Simulation summary

r2SCAN+rVV10 shifted to the HSE06 gap predicts that CrAt2 in C2/m has a refractive index in the long-wavelength limit of 2.40, an ion-clamped dielectric constant of 5.75, a refractive index at a wavelength of 589 nm of 3.16, a Δn(λ → ∞) of 0.135, a birefringence value (Δn) at λ = 589 nm of 1.023 and a direct absorption edge (α = 1 μm⁻¹) of 2.09 eV. r2SCAN+U shifted to the HSE06 gap gives the aluminum chromium fluoride AlCrF6 in P-31c a refractive index in the long-wavelength limit of 1.50, an ion-clamped dielectric constant of 2.25, a refractive index at a wavelength of 589 nm of 1.51, a Δn(λ → ∞) of 0.004, a birefringence value (Δn) at λ = 589 nm of 0.004 and an Abbe number of 78. r2SCAN shifted to the HSE06 gap predicts that the lithium zirconium oxide Li8ZrO6 in R-3 has a refractive index in the long-wavelength limit of 1.75, an ion-clamped dielectric constant of 3.08, a refractive index at a wavelength of 589 nm of 1.78, a Δn(λ → ∞) of 0.030, a birefringence value (Δn) at λ = 589 nm of 0.032 and an Abbe number of 47. r2SCAN+rVV10 shifted to the HSE06 gap predicts that SnRb2Te2S in P-1 has a refractive index in the long-wavelength limit of 2.16, an ion-clamped dielectric constant of 4.67, a refractive index at a wavelength of 589 nm of 2.34, a Δn(λ → ∞) of 0.324, a birefringence value (Δn) at λ = 589 nm of 0.461 and a direct absorption edge (α = 1 μm⁻¹) of 2.62 eV. r2SCAN shifted to the HSE06 gap gives Cu2VO7P in Cm a refractive index in the long-wavelength limit of 1.97, an ion-clamped dielectric constant of 3.90, a refractive index at a wavelength of 589 nm of 2.04, a Δn(λ → ∞) of 0.256, a birefringence value (Δn) at λ = 589 nm of 0.296 and an Abbe number of 19. r2SCAN+rVV10 shifted to the HSE06 gap gives AgICl2 in C2/m a refractive index in the long-wavelength limit of 2.31, an ion-clamped dielectric constant of 5.33, a refractive index at a wavelength of 589 nm of 2.56, a Δn(λ → ∞) of 1.021, a birefringence value (Δn) at λ = 589 nm of 1.417 and a direct absorption edge (α = 1 μm⁻¹) of 2.17 eV. r2SCAN+rVV10 shifted to the HSE06 gap predicts that C18H28N4O2S2Si in P-1 has a refractive index in the long-wavelength limit of 1.74, an ion-clamped dielectric constant of 3.02, a refractive index at a wavelength of 589 nm of 1.78, a Δn(λ → ∞) of 0.201, a birefringence value (Δn) at λ = 589 nm of 0.233 and an Abbe number of 21. r2SCAN shifted to the HSE06 gap gives the zinc phosphide ZnP2 in Pna2_1 a refractive index in the long-wavelength limit of 2.93, an ion-clamped dielectric constant of 8.56, a refractive index at a wavelength of 589 nm of 3.21, a Δn(λ → ∞) of 0.083, a birefringence value (Δn) at λ = 589 nm of 0.111 and a direct absorption edge (α = 1 μm⁻¹) of 2.67 eV. Experiment gives ZnP2 (P41212) a refractive index of 3.28 (single crystal, at 632.8 nm, in the basal plane, 293 K). r2SCAN+U shifted to the HSE06 gap predicts that SrNiP2O8 in C2/m has a refractive index in the long-wavelength limit of 2.14, an ion-clamped dielectric constant of 4.58, a refractive index at a wavelength of 589 nm of 2.41, a Δn(λ → ∞) of 0.189, a birefringence value (Δn) at λ = 589 nm of 0.377 and a direct absorption edge (α = 1 μm⁻¹) of 2.52 eV. r2SCAN shifted to the HSE06 gap predicts that Sn2B2O5 in P1 has a refractive index in the long-wavelength limit of 2.06, an ion-clamped dielectric constant of 4.25, a refractive index at a wavelength of 589 nm of 2.14, a Δn(λ → ∞) of 0.021, a birefringence value (Δn) at λ = 589 nm of 0.026 and an Abbe number of 17. r2SCAN+U shifted to the HSE06 gap predicts that the strontium manganese oxide Sr7Mn4O12 in P2_1/c has a refractive index in the long-wavelength limit of 2.06, an ion-clamped dielectric constant of 4.23, a refractive index at a wavelength of 589 nm of 2.15, a Δn(λ → ∞) of 0.071, a birefringence value (Δn) at λ = 589 nm of 0.094 and an Abbe number of 13. r2SCAN shifted to the HSE06 gap predicts that the strontium cerium plutonium nitride Sr2CePuN4 in P2/m has a refractive index in the long-wavelength limit of 2.90, an ion-clamped dielectric constant of 8.41, a refractive index at a wavelength of 589 nm of 3.37, a Δn(λ → ∞) of 0.464, a birefringence value (Δn) at λ = 589 nm of 1.219 and a direct absorption edge (α = 1 μm⁻¹) of 1.40 eV. r2SCAN+rVV10 shifted to the HSE06 gap predicts that the potassium gold selenide KAuSe2 in P4/mbm has a refractive index in the long-wavelength limit of 2.79, an ion-clamped dielectric constant of 7.81, a refractive index at a wavelength of 589 nm of 3.59, a Δn(λ → ∞) of 0.776, a birefringence value (Δn) at λ = 589 nm of 1.422 and a direct absorption edge (α = 1 μm⁻¹) of 2.11 eV. r2SCAN shifted to the HSE06 gap predicts that DyK3Si2O7 in P6_3/mcm has a refractive index in the long-wavelength limit of 1.61, an ion-clamped dielectric constant of 2.59, a refractive index at a wavelength of 589 nm of 1.62, a Δn(λ → ∞) of 0.001, a birefringence value (Δn) at λ = 589 nm of 0.001 and an Abbe number of 62. r2SCAN+rVV10 shifted to the HSE06 gap gives Cs2GeI2Br4 in I4/mmm a refractive index in the long-wavelength limit of 2.10, an ion-clamped dielectric constant of 4.42, a refractive index at a wavelength of 589 nm of 2.16, a Δn(λ → ∞) of 0.118, a birefringence value (Δn) at λ = 589 nm of 0.119 and a direct absorption edge (α = 1 μm⁻¹) of 1.45 eV. r2SCAN shifted to the HSE06 gap gives the aluminum niobium oxide AlNbO4 in C2/m a refractive index in the long-wavelength limit of 1.97, an ion-clamped dielectric constant of 3.89, a refractive index at a wavelength of 589 nm of 2.01, a Δn(λ → ∞) of 0.086, a birefringence value (Δn) at λ = 589 nm of 0.090 and an Abbe number of 34.